DFT results

With r²SCAN+rVV10, we obtain for Fr2CuSb (space group Cmcm, No. 63) a volume of 41 Å³ per atom. Calculations on Cs2UO2(NO3)4 (space group P21/c, No. 14) with r²SCAN+rVV10 yield a volume of 15 Å³ per atom. With MACE-MPA-0 (machine-learned potential), we obtain for GeSi5 (space group P2/c) (+1% biaxial strain in the (001) plane) a volume of 21 Å³ per atom. With AFQMC, we obtain for zinc-blende InAs (space group F-43m) (on the r2SCAN+rVV10 structure) (remark: in a supercell of 8 atoms, carried to the infinite crystal by the RPA) a volume of 28 Å³ per atom. Experimentally, InAs (F-43m) has a volume of 27.79 Å³/atom (diffraction). Calculations on MgNbFeAl (space group F-43m, No. 216) with PET-OMat-S (machine-learned potential) yield a volume of 15 Å³ per atom. With DFT-r2SCAN, we obtain for TaIrCu4 (space group F-43m, No. 216) a volume of 13 Å³ per atom. Calculations on Ag2CdGeTe4 (space group I-42m) (-4.5% uniaxial strain along [100]) with DFT-PBEsol yield a volume of 31 Å³ per atom. Calculations on MnGeP2 (space group I-42d) with DFT (LDA) yield a volume of 17 Å³ per atom.